Crystal  Symmetry  Case  Functional  Mean atomic volume [Å^3/atom]  observed
C2H8FN4O4P  Cc  uniaxial [001] strain of -2.4%  r2SCAN+D3(BJ)  9  unstrained C2H8FN4O4P (Cc): volume = 9.40 Å³/atom (120 K, diffraction)
InGaScAsS3  Cm  -  SCAN+rVV10  26  -
W4Al3B4  Immm  -  r2SCAN+rVV10  11  -
3R-NbSe2  R3m  -  rVV10  23  volume = 21.62 Å³/atom (diffraction)
W3Mo3Al2  Pmm2  -  MACE-MPA-0 (machine-learned potential)  15  -
La3AuN3  P4/mmm  uniaxial [100] strain of +1.5%  PBEsol  18  -
ZrGeO4  I41/a  -  revPBE  11  volume = 10.41 Å³/atom (diffraction)
Sc2PtAu  P4/mmm  -  r2SCAN  19  -
Co4SnGe7  P-43m  -  PBEsol  15  -
MgMn3Hg2Te6  C2  -  r2SCAN  33  -
CrF3·9H2O  R3  -  r2SCAN+U+rVV10  9  -
Bi3O4Cl  C2/c  -  PBE  20  volume = 18.66 Å³/atom (293 K, diffraction)